Co2 Nb1 Ti8 V1 in No. 139
functional: DFT (PBEsol)
K0: 144 GPa

Sc4AlSnN2 in P-6m2
functional: DFT (r2SCAN)
volume: 16.5 Å^3/atom

LaY3 in P-6m2
functional: DFT (r2SCAN)
ħω_p (intraband, unscreened): 2.62 eV
smallest eigenvalue of the unscreened plasma frequency tensor: 2.25 eV
lowest plasmon energy: 11.28 eV
plasmonic quality factor −ε1/ε2 at 633 nm: 0.19
solar-weighted absorptance of an optically thick sample: 41 %
daylight transmittance of a 10 nm film: 23 %

Cl6 Na1 Pb1 Rb1 in No. 149
functional: r²SCAN+rVV10
rubidium electric field gradient (Vzz): -1.40 ×10²¹ V/m²
EFG asymmetry (Rb): 0.00
absolute value of eQV_zz/h at the rubidium nucleus: 4.53 MHz
highest ν_NQR(Rb): 2.27 MHz
sodium electric field gradient (Vzz): 0.23 ×10²¹ V/m²
EFG asymmetry (Na): 0.00

C14H11F2N3S in No. 2
functional: r²SCAN + SOC
electronic band gap at the r2SCAN+SOC level: 3.51 eV

double perovskite LiBa2ReO6 in No. 225
functional: r²SCAN shifted to the HSE06 gap
direct-transition absorption onset at α = 10 × 10⁴ cm⁻¹: 3.85 eV
589 nm absorption coefficient due to k-conserving transitions: 0.00 per μm
ideal PCE at 0.5 μm absorber thickness (direct transitions only): 1.0 %

Mo3 Ti4 in No. 8
functional: DFT (r2SCAN)
elastic stiffness constant C44: 34.3 GPa
elastic stiffness constant C55: 51.5 GPa
elastic stiffness constant C66: 47.3 GPa
elastic stiffness constant C15: -4.9 GPa
elastic stiffness constant C25: -3.3 GPa
elastic stiffness constant C35: 2.1 GPa

F2 O1 Pu1 in No. 15
functional: r²SCAN+U
average Bader volume per Pu atom: 16.2 Å³
average Bader volume per O atom: 15.2 Å³
average Bader volume per F atom: 16.6 Å³

orthorhombic dimolybdenum carbide
functional: DFT (r2SCAN)
average vibrational frequency of the molybdenum atoms: 193 cm^-1
average vibrational frequency of the carbon atoms: 610 cm^-1

Li2 O15 V6 in No. 12
functional: r²SCAN+U
theoretical band gap Eg: 0.00 eV

CdSiO3 (cadmium metasilicate) in No. 14
functional: DFT (r2SCAN)
E_f: -2.37 eV/atom
observed: formation enthalpy = -1189 kJ/mol (monoclinic, 298 K)

La1 Ni1 O3 in No. 140
functional: r²SCAN+U
La 5d partial density of states at the Fermi level per eV per La atom: 0.005
La 4f partial density of states at the Fermi level per eV per La atom: 0.004
Ni 3d partial density of states at the Fermi level per eV per Ni atom: 0.16
O 2p partial density of states at the Fermi level per eV per O atom: 0.13

LaCuOTe in P4/nmm, gap: HSE06, wavelength: 589, thickness: 500
functional: r²SCAN with spin-orbit coupling, by independent particles and with the shift to HSE06's gap, where absorption reaches 1 per μm
photon energy at α = 1 × 10⁴ cm⁻¹ including spin-orbit coupling (SOC): 2.28 eV

C3H10NI in No. 11
functional: r²SCAN+rVV10
absolute value of eQV_zz/h at the iodine nucleus: 141 MHz
highest ν_NQR(I): 42.1 MHz

ordered Sn0.5Ge0.5S in No. 26, mobile electrons
functional: HSE06 + SOC
absolute Seebeck coefficient S(T = 900 K) at doping level N = 1e+18 cm⁻³: -628 μV K⁻¹
absolute Seebeck coefficient S(T = 900 K) at doping level N = 1e+19 cm⁻³: -432 μV K⁻¹
absolute Seebeck coefficient S(T = 900 K) at doping level N = 1e+20 cm⁻³: -242 μV K⁻¹
absolute Seebeck coefficient S(T = 900 K) at doping level N = 1e+21 cm⁻³: -107 μV K⁻¹

ordered AlAs0.25P0.75 in No. 156
functional: HSE06@PBE
theoretical direct gap Eg,dir: 2.803 eV

Au4 Mg2 Pd1 in No. 139
functional: DFT (r2SCAN)
average partial charge on magnesium by Bader partitioning: 1.62 e
average partial charge on palladium by Bader partitioning: -0.53 e
average partial charge on gold by Bader partitioning: -0.67 e

Ba1 O6 Ru2 in No. 55
functional: DFT (r2SCAN)
shear modulus of elasticity: 75.7 GPa
Young's modulus: 194 GPa
Poisson's ratio: 0.28
ρ: 6.22 g/cm^3
incompressibility K: 137 GPa
universal elastic anisotropy index: 1.2

akimotoite (magnesium metasilicate), antisite Si on the Mg sublattice (Si_{Mg})
functional: r²SCAN with HSE06 band edges
E(+2/+1) - E_VBM: 5.56 eV
E_CBM - E(+2/+1): 2.58 eV
E(+1/0) - E_VBM: 5.57 eV
E_CBM - E(+1/0): 2.56 eV
E(0/-1) - E_VBM: 7.18 eV
E_CBM - E(0/-1): 0.95 eV

Na1 S3 Tc1 V1 in No. 2
functional: DFT (r2SCAN)
volume: 18.4 Å^3/atom

La2Zn2O5 in Pnma, Cl on O's site, site 8d at 0.04 0.64 0.92, in the growth that favours it most
functional: r²SCAN with HSE06 band edges
energy of formation for net charge +1 with the electron chemical potential at the VBM: -0.18 eV
energy of formation for net charge -1 with the electron chemical potential at the VBM: 4.91 eV

amorphous Si0.62B0.32P0.06O1.87
functional: r²SCAN with HSE06's shift
remark: a learned potential made the glass
theoretical Eg (Tauc): 8.249 eV
refractive index at 633 nm: 1.451

alpha-silver orthovanadate
functional: r²SCAN+rVV10
theoretical band gap Eg: 1.08 eV

Mg2C (dimagnesium carbide) in No. 225, Al incorporated on the C sublattice (Al_{C})
functional: r²SCAN with HSE06 band edges
unpaired-spin count for q = +2: 3
unpaired-spin count for q = +1: 2
unpaired-spin count for q = 0: 1
unpaired-spin count for q = -1: 0.00

2H-gallium phosphide, Mg incorporated on the Ga sublattice (Mg_{Ga}), defect formation energy minimized over growth conditions
functional: r²SCAN with HSE06 band edges
formation energy with the Fermi level at midgap: 0.31 eV

Li2O2 (lithium peroxide) in No. 174
functional: DFT (r2SCAN)
volume: 8.1 Å^3/atom
observed: Li2O2 (P63/mmc): volume = 8.37 Å³/atom (diffraction)

Ag1 Ru1 in No. 221
functional: hybrid DFT (HSE06)
theoretical band gap Eg: 0.00 eV

C2H4Sb4 in P21/c, +2% biaxial strain in the (010) plane
functional: r²SCAN+D3(BJ)
maximum first-shell C–neighbour separation r_max: 2.312 angstrom
(010) out-of-plane strain: -1.430 %

C3H2F3N3S in No. 14
functional: r²SCAN+rVV10
hull distance: 232 meV atom⁻¹
cohesive energy Ec: 4.56 eV/atom
ρ: 1.95 g/cm^3

Fe2 Pd6 V1 in No. 69
functional: DFT (r2SCAN)
shear modulus of elasticity: 60.7 GPa
Young's modulus: 163 GPa
Poisson's ratio: 0.34
ρ: 10.4 g/cm^3
incompressibility K: 169 GPa
universal elastic anisotropy index: 1.4

hexagonal boron nitride
functional: r²SCAN+rVV10
elastic stiffness constant C11: 928 GPa
elastic stiffness constant C12: 203 GPa
elastic stiffness constant C13: 0.8 GPa
elastic stiffness constant C33: 37.3 GPa
elastic stiffness constant C44: 6.0 GPa
observed: C11 = 811 GPa (hexagonal layered, inelastic x-ray scattering), C12 = 169 GPa (single crystal, 300 K), C33 = 27 GPa (hexagonal layered, inelastic x-ray scattering), C44 = 7.7 GPa (hexagonal layered, inelastic x-ray scattering)

BaMg2IrAl in P4/mmm
functional: DFT (r2SCAN)
d ln μ/d ln V of the magnetic moment μ: 0.99
incompressibility K: 59.9 GPa